1. CaYAg10 (No. 47): DFT-r2SCAN real part of the dielectric constant at a wavelength of 633 nm -14, ε″(633 nm) 6.8
2. Mg4Pd5Pt4 (I4/m): DFT-r2SCAN Mg–Pd nearest-neighbor distance 2.67 Å, Pd–Pt nearest-neighbor distance 2.73 Å
3. Mg2Ge5ZnO8 (P4mm), at 1.5 GPa: rev-vdW-DF2 strong-absorption edge at α = 10 × 10⁴ cm⁻¹ 2.691 eV, reflectivity R(λ = 589 nm) 23.51 %, n at 589 nm 2.859, extinction coefficient k at 589 nm 0.240, n at 193 nm 1.920, extinction coefficient k at 193 nm 1.472
4. Pt4CuAuIn2 (No. 123), 1 + 1 superlattice: TPSS near-Fermi-level density of states (DOS, window half-width ≈ 0.4 eV) 0.276 states/eV per atom
5. caesium iodate (No. 160): DFT-r2SCAN n (E ⊥ c) 1.824, n (E ∥ c) 1.709
6. thortveitite-type manganous pyrophosphate (No. 12): BLYP a-axis lattice constant 6.793 Å, b lattice parameter 8.698 Å, c-axis lattice parameter 4.648 Å, β angle 103.73 °; vs experiment: a = 6.62, b = 8.578, c = 4.538 Å (powder, 296 K, X-ray diffraction, on the paper's own axes)
7. boron subphosphide (No. 166): DFT-r2SCAN electron effective mass mn* (density of states) 0.98 m0, effective density of states at the conduction band edge at 300 K 2.4e+19 cm^-3, ΔE to next CB 1.30 eV, mh* 0.72 m0, hole DOS effective mass 1.9 m0, effective density of states for holes at T = 300 K 6.5e+19 cm^-3
8. CdZn4Se5 (R3m), Nd on Cd's site, in the growth that favours it most: r²SCAN with HSE06 band edges energy of formation for net charge +1 with the electron chemical potential at the VBM 0.06 eV, energy of formation for net charge 0 with the electron chemical potential at the VBM 1.95 eV
9. Ta2FeCoRh2Zn2 (P-4m2): DFT-r2SCAN plasma energy 3.49 eV, square root of the mean-square Fermi velocity 4.03 ×10⁵ m/s, bulk resistivity × electron mean free path 17.2 ×10⁻¹⁶ Ω m², lowest plasma frequency ωp 3.48 eV, maximum plasma frequency 3.50 eV, ρ × λ (best axis) 17.2 ×10⁻¹⁶ Ω m²
10. LiCa3RuO6 (No. 167): DFT-r2SCAN formation energy per atom -2.52 eV per atom
11. monoclinic Al2O3 (100)/orthorhombic Na3AgO2 (110) heterointerface: r²SCAN+rVV10 with HSE06 band edges valence band lineup (Al2O3 measured from Na3AgO2) -3.21 eV, conduction band lineup (Al2O3 measured from Na3AgO2) 1.13 eV
12. strontium diazide (No. 70), valence-band holes: HSE06 + spin-orbit coupling (remark: The holes are so heavy that they may hop rather than move in bands, which the calculation assumes) thermoelectric power (TEP) at 600 K with doping of 1e+18 per cubic centimetre 836 uV/K, thermoelectric power (TEP) at 600 K with doping of 1e+19 per cubic centimetre 638 uV/K, thermoelectric power (TEP) at 600 K with doping of 1e+20 per cubic centimetre 439 uV/K, thermoelectric power (TEP) at 600 K with doping of 1e+21 per cubic centimetre 241 uV/K